Calculated properties

Compound	Symmetry	Case	Method	Remark	Result	measured
Dy2O3	P-3m1	Dy vacancy	r2SCAN with HSE06 band edges	further charges may be stable; 4f levels left out	transition level above valence band (+2/+1) 0.91 eV; transition level below conduction band (+2/+1) 4.83 eV; transition level above valence band (+1/-1) 1.14 eV; transition level below conduction band (+1/-1) 4.61 eV; transition level above valence band (-1/-3) 1.39 eV; transition level below conduction band (-1/-3) 4.36 eV	-
pyrochlore Ca₂Nb₂O₇	-	-	DFT-r2SCAN	-	volume 12.9 Å³/atom	volume = 12.56 Å³/atom (diffraction)
DyAlGe	Cmcm	-	DFT-r2SCAN	-	elastic constant (C11) 175 GPa; elastic constant (C12) 61.8 GPa; elastic constant (C13) 32.5 GPa; elastic constant (C22) 157 GPa; elastic constant (C23) 40.6 GPa; elastic constant (C33) 208 GPa	-
Na₂SnO₃	C2/c	-	DFT-r2SCAN	-	shear modulus 61.8 GPa; Young's modulus 152 GPa; Poisson ratio 0.23; density 4.90 g/cm³; hydrostatic bulk modulus 91.8 GPa; universal anisotropy index 0.47	-
rock-salt BaS	Fm-3m	Na on Ba's site	r2SCAN+rVV10 with HSE06 band edges	-	transition level above valence band (0/-1) 0.56 eV; transition level below conduction band (0/-1) 2.56 eV	-
Sc₆As₃P₂Te	C2/m	-	DFT-r2SCAN	-	states at the Fermi level 0.19 per eV per atom	-
amorphous Si–Li–O (27.7 at.% Si, 11.3 at.% Li and 61 at.% O)	-	-	DFT-r2SCAN	a learned potential made the glass	static dielectric constant 5.475	-
BaOs2O6	P-31m	transition: Néel	r2SCAN linear response, Monte Carlo	-	Néel temperature by linear response 396 K	-